First-principles data

compound & space group & case & functional & remark & atomic volume [Å³ per atom] & experimental value \\
\hline
orthorhombic BaCaGa$_4$O$_8$ & Imm2 & - & r2SCAN meta-GGA & - & 14 & volume = 14.01 Å³/atom (293 K, diffraction) \\
AcSCl & P21/c & - & r2SCAN+rVV10 & - & 31 & - \\
delafossite CuAlO2 & R-3m & - & r2SCAN meta-GGA & - & 10 & volume = 10.04 Å³/atom (diffraction) \\
β-manganese pyrovanadate & C2/m & (001) in-plane biaxial strain of -0.8% & r2SCAN+rVV10 & - & 12 & unstrained Mn2V2O7 (C2/m): volume = 12.85 Å³/atom (diffraction) \\
monoclinic RbKAuSb & P2$_1$/m & - & rev-vdW-DF2 & - & 35 & - \\
tetragonal ScBi$_5$Ga$_2$O$_2$ & I4/mmm & - & DFT (PBEsol) & - & 23 & - \\
monoclinic Ba$_2$ScTaO$_6$ & C2/m & - & DFT (PBEsol) & - & 14 & - \\
orthorhombic Nd$_6$N$_3$S$_4$Cl & Pnma & - & r2SCAN meta-GGA & - & 23 & - \\
Sr2GeO4 & Ama2 & - & mBEEF & - & 16 & - \\
tetragonal zinc phosphide & - & (001) in-plane biaxial strain of -2% & PET-OMAD-S+D3(BJ) (machine-learned potential) & - & 17 & unstrained Zn3P2 (P42/nmc): volume = 18.59 Å³/atom (diffraction) \\
tetragonal Ag$_4$Cu$_3$ & I4/mmm & - & DFT (PBEsol) & - & 14 & - \\
V2CrGe6 & C222 & - & r2SCAN meta-GGA & - & 15 & - \\
C9H10ClNO5S & P-1 & - & r2SCAN+rVV10 & - & 10 & - \\
HgZnS2 & P3m1 & - & vdW-DF3-opt1 & - & 22 & - \\
orthorhombic lithium beryllium silicate & C222$_1$ & - & r2SCAN meta-GGA & - & 9 & Li2BeSiO4 (Pc): volume = 8.88 Å³/atom (diffraction) \\
monoclinic RbCu$_2$AuS$_2$ & C2/m & - & r2SCAN+rVV10 & - & 24 & - \\
monoclinic YbNp(PO$_4$)$_2$ & C2 & - & r2SCAN meta-GGA & - & 12 & - \\
β-lead(II) oxide & - & - & optB86b-vdW & - & 20 & volume = 19.30 Å³/atom (diffraction) \\
PbSnS2 & Pmmn & - & PET-OMat-S (machine-learned potential) & - & 26 & - \\
rhombohedral Be$_{27}$PoS$_{26}$ & R3m & - & r2SCAN meta-GGA & - & 15 & - \\
MgTe & F-43m & - & HSEsol & - & 33 & MgTe (P63mc): volume = 32.42 Å³/atom (diffraction) \\
triclinic C$_{28}$H$_{30}$O$_2$S$_2$ & P-1 & pressurized to 2 GPa & PET-MAD-S 1.6+D3(BJ) (machine-learned potential) & - & 8 & C28H30O2S2 (P-1) at ambient pressure: volume = 9.95 Å³/atom (293 K, diffraction) \\
Cs2Mn(SeO4)2·6H2O & P21/c & - & r2SCAN+U & - & 13 & - \\
orthorhombic La$_5$Ni$_2$Al$_3$ & Cmcm & - & r2SCAN meta-GGA & - & 26 & - \\
rhombohedral ScZr$_2$Rh$_4$Zn & R-3m & (11-20) in-plane biaxial strain of -1.5% & r2SCAN meta-GGA & - & 16 & - \\
cubic Fe$_5$Al$_3$ & Im-3m & (001) in-plane biaxial strain of -1% & r2SCAN meta-GGA & doubtful & 13 & - \\
triclinic C$_6$Al$_2$Cl$_{10}$N$_2$S$_4$ & P-1 & - & rVV10 & - & 22 & volume = 22.63 Å³/atom (293 K, diffraction) \\
FeIn12 & Im-3 & - & DFT (PBEsol) & - & 24 & - \\
GaSe2 & P-1 & - & r2SCAN+rVV10 & - & 27 & - \\
tetragonal CaLaTeSe & P4mm & 4:4 superlattice & PET-OMAD-S (machine-learned potential) & - & 29 & - \\
monoclinic C$_4$H$_8$N$_2$S$_2$ & C2/c & pressurized to 2 GPa & rVV10 & - & 9 & C4H8N2S2 (C2/c) at ambient pressure: volume = 9.57 Å³/atom (273 K, diffraction) \\
orthorhombic Mo$_{12}$PtGe$_3$ & Pmmm & - & r2SCAN meta-GGA & - & 15 & - \\